As2 Fe1 Nb2 Ru1 (Pm, No. 6)
functional: r2SCAN
electron density of states mass: 0.64 m_e
effective density of conduction states at 300 K: 1.3e+19 per cm³
distance to the next conduction band: 0.00 eV
hole mass: 0.89 m_e
hole density of states mass: 1.2 m_e
effective density of valence states at 300 K: 3.3e+19 per cm³

indium gallium bromide (InGaBr<sub>4</sub>) (P2/c)
functional: r2SCAN+rVV10
formation energy: -0.90 eV per atom

Ag<sub>2</sub>HgS<sub>2</sub>SnTe<sub>2</sub> (Fmm2)
functional: r2SCAN with spin–orbit coupling
remark: The undoped crystal's own electrons and holes change the coefficient by 10 μV/K or more up to 10¹⁹ per cm³ at 300 K, up to 10²⁰ at 600 K and up to 10²⁰ at 900 K, and the second set's often at heavier doping and lower temperature too. Those values, of which some even have their sign reversed, hang on the overlap, and on giving electrons and holes the same relaxation time. r2SCAN can close a real gap. HSE06 gives these bands a gap of 0.29 eV
undoped Seebeck coefficient (a, 300 K): 81 μV/K
undoped Seebeck coefficient (a, 600 K): 98 μV/K
undoped Seebeck coefficient (a, 900 K): 90 μV/K
undoped Seebeck coefficient (b, 300 K): -81 μV/K
undoped Seebeck coefficient (b, 600 K): -121 μV/K
undoped Seebeck coefficient (b, 900 K): -144 μV/K

barium gallium hydride (BaGa<sub>2</sub>H<sub>2</sub>) (P-3m1)
functional: r2SCAN
remark: metallic, and in good metals electrons carry most of the heat
bulk over shear modulus: 1.12
longitudinal sound speed: 4.38 km/s
transverse sound speed: 2.79 km/s
mean sound speed: 3.07 km/s
Debye temperature: 352 K
minimum lattice thermal conductivity: 0.82 W/(m K)

lanthanum iron oxide (La<sub>2</sub>FeO<sub>5</sub>) (Pnma)
functional: r2SCAN+U
theoretical band gap: 0.00 eV

indium titanium oxide (InTiO<sub>3</sub>) (P2<sub>1</sub>/c)
functional: r2SCAN+U
density: 5.14 g/cm³
energy above competing phases: 126 meV/atom

Mg-Cu-Al compound Mg<sub>2</sub>Cu<sub>2</sub>Al<sub>3</sub> (C2/m)
functional: r2SCAN
plasma frequency: 6.54 eV
rms Fermi velocity: 10.2 ×10⁵ m/s
resistivity times mean free path: 12.4 ×10⁻¹⁶ Ω m²
lowest plasma frequency: 5.84 eV
highest plasma frequency: 6.89 eV
resistivity times mean free path along best axis: 11.3 ×10⁻¹⁶ Ω m²

pyrochlore ytterbium dititanate
functional: r2SCAN
electron density of states mass: 7.4 m_e
effective density of conduction states at 300 K: 5.1e+20 per cm³
distance to the next conduction band of its spin: 0.00 eV
distance to the conduction bottom of the other spin: 2.29 eV
hole mass: 2.6 m_e
hole density of states mass: 3.2 m_e

CsAu (P63/mmc), (10-10) surface
functional: r2SCAN
surface energy: 0.09 J/m²

anatase TiO2 (I41/amd), F on O's site next to N on O's site
functional: HSE06
metastable transition level above valence band (+2/+1): 1.71 eV
metastable transition level below conduction band (+2/+1): 1.94 eV
metastable transition level above valence band (+1/0): 1.71 eV
metastable transition level below conduction band (+1/0): 1.94 eV

lutetium dititanate (C2/m)
functional: HSE06
formation energy: -3.47 eV per atom

copper magnesium oxide (Cu<sub>2</sub>MgO<sub>4</sub>) (Pca2<sub>1</sub>)
functional: r2SCAN
magnetic moment: 0.00 μB per atom

CdZnSi2P4 (I-4)
functional: r2SCAN
highest mode slope: 8.0 cm-1/GPa
highest mode Gruneisen parameter: 1.44
least Gruneisen parameter of modes from 50 cm-1: -0.8
bulk modulus: 88 GPa

vanadium chromium germanide (V<sub>2</sub>CrGe) (P4<sub>2</sub>/mmc), (100) slab, terminated by half a plane of V, with V<sub>2</sub>Ge beneath and, on the other side, terminated by half a plane of V, with Cr<sub>2</sub>Ge beneath
functional: r2SCAN
mean surface energy: 2.30 J/m²
mean tensile surface stress averaged over directions: 1.0 N/m

Ca-Y-Ga compound CaY<sub>2</sub>Ga<sub>9</sub> (P4/mmm)
functional: r2SCAN
states at the Fermi level per eV per atom of its element (Ca 3d): 0.39
states at the Fermi level per eV per atom of its element (Y 4d): 0.54
states at the Fermi level per eV per atom of its element (Ga 4s): 0.12
states at the Fermi level per eV per atom of its element (Ga 4p): 0.31

dipotassium tetrafluoroberyllate (Pnma)
functional: r2SCAN
remark: without LO-TO splitting
highest zone-center phonon: 876 cm⁻¹

francium osmium fluoride (FrOsF<sub>6</sub>) (R-3m)
functional: r2SCAN
energy above hull: 0.0 meV/atom
density: 5.57 g/cm³
formation energy with spin-orbit coupling: -2.407 eV/atom

Zr-Au-In compound Zr<sub>6</sub>AuIn (P4/mmm)
functional: r2SCAN
interband ε2 (3 eV): 11
interband ε2 (5 eV): 6.1

Tl2SrSe2 (R-3m)
functional: HSE06+D3
formation energy: -1.16 eV per atom

thallium ruthenium bromide (Tl<sub>3</sub>RuBr<sub>7</sub>) (P1)
functional: r2SCAN+rVV10
magnetic moment: 0.00 μB per atom

film of tetragonal CuInS<sub>2</sub>(110) on monoclinic SrNb<sub>2</sub>O<sub>6</sub>(010)
functional: r2SCAN+rVV10
work of separation: 0.54 J/m²
shortest distance across: 2.19 Å
interface dipole: 1.24 eV

disilver sulfide (Cmcm)
functional: r2SCAN
elastic constant (C44): 5.3 GPa
elastic constant (C55): 8.4 GPa
elastic constant (C66): 8.5 GPa

pyroxmangite (manganese(II) metasilicate)
functional: r2SCAN+U
elastic constant (C45): -3.6 GPa
elastic constant (C46): -6.1 GPa
elastic constant (C56): 7.7 GPa

tantalum vanadium oxide (Ta<sub>9</sub>VO<sub>25</sub>) (I-4), vanadium self-interstitial, in the growth that favours it most
functional: r2SCAN with HSE06 band edges
remark: further charges may be stable
formation energy with Fermi level at valence band top (charge +5): -9.57 eV
formation energy with Fermi level at valence band top (charge +4): -8.90 eV
formation energy with Fermi level at valence band top (charge +3): -6.99 eV
formation energy with Fermi level at valence band top (charge +2): -3.63 eV
formation energy with Fermi level at valence band top (charge +1): 0.20 eV

Y2ZrPd9 (P4/mmm)
functional: r2SCAN
elastic constant (C11): 224 GPa
elastic constant (C12): 116 GPa
elastic constant (C13): 114 GPa
elastic constant (C33): 224 GPa
elastic constant (C44): 81.0 GPa
elastic constant (C66): 83.5 GPa

A15 GaMo<sub>3</sub>
functional: PBEsol
formation energy: -0.20 eV per atom
measured: formation enthalpy = -66.4 kJ/mol (powder, high-temperature direct synthesis calorimetry)

Ag1 Cu4 Sm1 (F-43m, No. 216)
functional: r2SCAN
states at the Fermi level per eV per atom of its element (Sm 5d): 0.95
states at the Fermi level per eV per atom of its element (Cu 3d): 0.16
states at the Fermi level per eV per atom of its element (Ag 4d): 0.026

BiCaClO<sub>2</sub> (P2<sub>1</sub>/m)
functional: r2SCAN
volume: 19.8 Å³ per atom

chromium(III) tantalate (I4<sub>1</sub>md)
functional: r2SCAN+U
bulk modulus: 233 GPa
measured: CrTaO4 (alloy, P42/mnm): bulk modulus = 181 GPa

tantalum niobium iron silicide (TaNb<sub>4</sub>Fe<sub>4</sub>Si<sub>4</sub>) (I4/m), (130) slab
functional: r2SCAN
surface energy: 2.79 J/m²

Ca3BiClBr2 (P4/mmm)
functional: optB88-vdW
electron effective mass: 0.39 electron masses

C4H6AgN3 (#122), Si_{N} defect, 16e site (0.12, 0.72, 0.23)
functional: r2SCAN+rVV10 with HSE06 band edges
transition level above valence band (+1/0): 0.35 eV
transition level below conduction band (+1/0): 3.92 eV
transition level above valence band (0/-1): 2.00 eV
transition level below conduction band (0/-1): 2.28 eV